When Pu2Br4F [R-3m] is calculated with r2SCAN+U, the Pu-6d N(EF) per eV per Pu atom is 0.021, the Pu-5f N(EF) per eV per Pu atom is 4.58, the Br-4p N(EF) per eV per Br atom is 0.047 and the F-2p N(EF) per eV per F atom is 0.021.
When Cs2U3MoO12 [R-3m, no. 166] is calculated with r2SCAN+U, the Mo quadrupolar coupling constant CQ (absolute value) is 8.29 MHz and the highest Mo NQR frequency is 2.49 MHz.
When substitutional Te on the Sb site (Te_Sb) in sarabauite (CaSb10O10S6) (Wyck. 8f, x/a = 0.23, y/b = 0.41, z/c = 0.13) is calculated with r2SCAN with HSE06 band edges (remark: The perfect crystal gains by a distortion that a defect or a carrier set off in another calculation, so it is probably unstable at 0 K, and these numbers are for the undistorted form), the (+1/-1) defect level above the top of the valence band is 1.16 eV and the (+1/-1) defect level below the bottom of the conduction band is 1.34 eV.
We ran DFT-r2SCAN on YSc5Pt6 [Cmmm, no. 65] and found that its plasma frequency ωp is 6.24 eV, its RMS Fermi velocity is 7.11 ×10⁵ m/s, its bulk resistivity × electron mean free path is 9.25 ×10⁻¹⁶ Ω m², its smallest principal plasma frequency is 6.11 eV, its largest principal plasma frequency is 6.43 eV and its product of resistivity and electron mean free path along the most favourable axis is 8.88 ×10⁻¹⁶ Ω m².
When Ti2Co3Cu2 [R3m, no. 160] is calculated with DFT-r2SCAN, the theoretical density is 7.470 g/cm3, the average nearest-neighbor distance is 2.569 Å, the length of lattice vector a is 2.639 Å, the length of lattice vector c is 44.17 Å and the mean distance between the copper site and the 12 closest atoms is 2.615 Å.
We ran r2SCAN+rVV10 on Y4SbAs2Se [P2/m] and found that its stiffness coefficient c44 is 67.0 GPa, its stiffness coefficient c55 is 67.6 GPa, its stiffness coefficient c66 is 54.2 GPa, its stiffness coefficient c15 is -21.8 GPa, its stiffness coefficient c25 is 20.6 GPa and its stiffness coefficient c35 is 0.1 GPa.
We ran DFT-r2SCAN on C on Si's site next to P on Si's site in zinc-blende SiGe [F-43m] (an ordered alloy) (remark: C_Si–P_Si(+1) can rearrange into a lower defect; C_Si(0) can rearrange into a lower defect; P_Si(+1) can rearrange into a lower defect) and found that its complex binding energy for C_Si^{0} + P_Si^{+1} → (C_Si-P_Si)^{+1} (positive means attraction) is 0.01 eV.
We ran DFT-HSE06 on InCr5Se8 (40-1) [Cm, no. 8] (outermost layer 2 Se, subsurface Cr and CrSe, from the bulk band edges) and found that its surface ionization potential (IP) is 5.7 eV.
We ran PET-OMAD-S (machine-learned potential) on Ag2HgSbTe4 [I-42m] and found that its lowest optical phonon frequency at Γ (imaginary shown as negative) is 21.28 cm⁻¹.
We ran DFT-r2SCAN on the (11-3) surface of La2CoIrO6 [P21/c] (ending in O over 3 O) and found that its change in distance of the outermost O atoms from the slab midplane on relaxation is -0.34 Å.
We ran HSE06+SOC on electrons as charge carriers in Ca6Ge2NF [Fm-3m, no. 225] and found that its 600 K Seebeck coefficient when doped to 1e+18 carriers per cubic centimeter is -462 μV/K, its 600 K Seebeck coefficient when doped to 1e+19 carriers per cubic centimeter is -271 μV/K and its 600 K Seebeck coefficient when doped to 1e+20 carriers per cubic centimeter is -114 μV/K.
We ran r2SCAN+U on NaSrFeF6 [P2_12_12_1, no. 19] and found that its E above hull is 1 meV per atom and its theoretical density is 3.60 g/cm3.
When BaAg2S2 [I41/amd] is calculated with r2SCAN+rVV10, the E above hull is 15 meV per atom, the E_coh is 4.00 eV per atom and the theoretical density is 5.30 g/cm3.
We ran r2SCAN+U on Hg2VF8 [C2/m, no. 12] and found that its hole effective mass at 13° from the c axis is 22 m_e and its effective hole mass along a direction tilted 13° from the normal to the b–c plane is 26 m_e.
We ran r2SCAN+rVV10 on SrCaTe4 [P4/nbm, no. 125] and found that its first-neighbor distance r(Te–Te) is 2.79 Å, its Ca–Te nearest-neighbor distance is 3.30 Å and its Sr–Te nearest-neighbor distance is 3.41 Å.
When Ge substituting for Si in Hf3Si [Pm-3n] (25% Ge) is calculated with DFT-PBEsol, the near-Fermi-level density of states (DOS, window half-width ≈ 0.4 eV) is 1.042 states/eV per atom.
When LuCuTe2 [P3m1, no. 156] (temperature: 300) is calculated with DFT-r2SCAN, the lattice thermal conductivity along the most conductive direction at 300 K (BTE, r2SCAN) is 3.35 W m-1 K-1, the κL (avg., isotopically pure, 300 K, r2SCAN-BTE) is 3.18 W m-1 K-1, the relative weight of four-phonon processes in the scattering of heat-conducting phonons at 300 K (r2SCAN Boltzmann transport) is 11.6 %, the r2SCAN BTE mean free path Λ50 at 50% thermal conductivity accumulation at 300 K is 73.5 nm, the lattice thermal conductivity along the a axis at 300 K from the Boltzmann transport equation with r2SCAN is 3.35 W m-1 K-1 and the lattice thermal conductivity along the b axis at 300 K (BTE, r2SCAN) is 3.35 W m-1 K-1.
We ran r2SCAN+rVV10 with HSE06 band edges on substitutional Ba on the Cs site (Ba_Cs) in CsTmZnSe3 [Cmcm, no. 63] (at the chemical potential limit most favorable to the defect) and found that its formation energy in the +1 charge state with the Fermi level at the valence band maximum is -0.98 eV and its formation energy in the -1 charge state with the Fermi level at the valence band maximum is 4.49 eV.
When CrSe2 [R3m, no. 160] is calculated with r2SCAN+rVV10, the spacing between the uppermost valence band and the next one of like spin is 0.05 eV.
When Sr3FeGe2O9 [P-3m1, no. 164] is calculated with r2SCAN+U, the volume magnetization μ0M is 0.28 T and the spin polarisation at the Fermi level is 10 %.
When a neutral O vacancy in Sr3Si2B6O16 [P-1] (site 2i at 0.29 0.98 0.68, O-rich) is calculated with DFT-r2SCAN, the energy of formation with atoms fixed at their unrelaxed positions is 6.69 eV and the change in net magnetisation is 0.0 Bohr magnetons.
When the neutral Na vacancy (V_Na) in Na2Li2HfO4 [C2/m, no. 12] (27 atoms per supercell) is calculated with DFT-r2SCAN, the mean radial shift ⟨Δr⟩ of the defect's first neighbours (negative if inward) is 0.070 Å and the max. displacement of host atoms is 0.106 Å.
When AgAl4 [R-3m, no. 166] (-2% [11-20] uniaxial strain) is calculated with DFT-HSE06, the atomic volume is 16 Å³/atom.
When Ta2Cu [I4/mmm, no. 139] is calculated with DFT-r2SCAN, the lowest optical phonon frequency at Γ (imaginary shown as negative) is 97.77 cm⁻¹.
We ran DFT-r2SCAN on Zr12In3Ga [P4/mmm, no. 123] and found that its bandwidth of hyperbolic dispersion is 0.00 eV and its average interband contribution to Im(ε) in the 800–2500 nm range is 50.
When huntite-type ErAl3(BO3)4 is calculated with DFT-HSE06 (remark: 4f levels left out), the calculated direct band gap is 7.64 eV and the calculated Eg^SOC is 7.56 eV.
When MoIrPt2 [Pmm2, no. 25] is calculated with DFT-r2SCAN, the molybdenum electric field gradient (Vzz) is 4.50 ×10²¹ V/m², the Mo quadrupolar coupling constant CQ (absolute value) is 2.40 MHz and the highest Mo NQR frequency is 0.683 MHz.
When AgCoIrO6 [P-31c, no. 163] is calculated with r2SCAN+U, the average volume of silver atoms by Bader partitioning is 14.3 Å^3, the average volume of cobalt atoms by Bader partitioning is 6.9 Å^3, the average volume of iridium atoms by Bader partitioning is 10.3 Å^3 and the average volume of oxygen atoms by Bader partitioning is 11.2 Å^3.
When RbKAgAs [Ama2, no. 40] is calculated with r2SCAN+rVV10, the E above hull is 6 meV per atom, the E_coh is 2.46 eV per atom and the theoretical density is 4.17 g/cm3.
When BaS2 [Immm, no. 71] ((010) in-plane biaxial strain of +3.6%) is calculated with DFT-r2SCAN (remark: without LO-TO splitting), the highest Γ-point phonon frequency is 492 cm⁻¹. Measurements on BaS2 (C2/c) find a highest zone-centre phonon of 474 cm⁻¹ (nanostructure, Raman).
We ran SevenNet-l3i5 (machine-learned potential) on MgCuF4 [P2_1/c, no. 14] and found that its atomic volume is 12 Å³/atom.
We ran DFT-r2SCAN on MgBeSi2As4 [I-4, no. 82] and found that its magnetization M is 0.0 μB per atom.